The first ionization potential of potassium is 4.34 eV. What is the first ionization potential of neodymium? It is 5.53 eV.